Computed values

* low quartz (SiO$_{2}$), (0001) in-plane biaxial strain of +2.4%: PET-OMAD-S (machine-learned potential) V/N 13.4 Å³/atom; vs expt.: unstrained SiO2 (P3221): volume = 12.57 Å³/atom (diffraction)
* Sn$_{4}$Rh$_{6}$K (P$\bar{6}$m2): r2SCAN meta-GGA V/N 18.5 Å³/atom
* Zn$_{2}$Pt$_{2}$Cs (I4/mmm): r²SCAN+rVV10 V/N 21.1 Å³/atom
* MnK$_{2}$Br$_{6}$ (Fm$\bar{3}$m): DFT (PBE) V/N 32.0 Å³/atom
* NaGaTe2 (Pna21): r²SCAN+rVV10 V/N 31.3 Å³/atom
* InS$_{3}$ (C2): HSE06 hybrid DFT V/N 29.4 Å³/atom
* LiAg (Pnma): r2SCAN meta-GGA V/N 16.1 Å³/atom; vs expt.: LiAg (Pm-3m): volume = 15.90 Å³/atom (diffraction)
* CN$_{2}$S$_{2}$Cl$_{2}$ (P$\bar{1}$): r²SCAN+D4 V/N 20.0 Å³/atom
* LaNa$_{3}$I$_{3}$Br$_{3}$ (Cm): r²SCAN+rVV10 V/N 35.2 Å³/atom
* hcp Li (P6$_{3}$/mmc): LAK V/N 21.0 Å³/atom; vs expt.: volume = 21.34 Å³/atom (78 K, diffraction)
* RhAlO$_{3}$ (R3c): r2SCAN meta-GGA V/N 9.6 Å³/atom
* tetragonal GeS2 (I-42d): DFT (PBEsol) V/N 23.4 Å³/atom; vs expt.: volume = 22.88 Å³/atom (diffraction)